## CsNaS (P4/nmm)
PET-MAD-S 1.6 (machine-learned potential) results
volume: 29.9 Å³/atom
experiment: volume 30.43 Å³/atom (diffraction)

## CsOTl (F-43m)
r2SCAN+rVV10 results
volume: 27.6 Å³/atom

## Ag2AlCrO4 (R-3m)
r2SCAN+U results
volume: 11.5 Å³/atom

## CaCl3Ga (R3c)
r2SCAN results
volume: 29.2 Å³/atom

## BaGe2 (P6/mmm)
r2SCAN results
volume: 28.3 Å³/atom
experiment: BaGe2 (I41/amd): volume 27.76 Å³/atom (diffraction)

## NbRb3Te4 (Pnma)
r2SCAN+rVV10 results
volume: 41.6 Å³/atom

## CN3Zr4 (Pm-3m)
PBEsol results
volume: 12.0 Å³/atom

## zincblende aluminum monophosphide, -1% biaxial strain in the (001) plane
MACE-MPA-0 (machine-learned potential) results
volume: 20.5 Å³/atom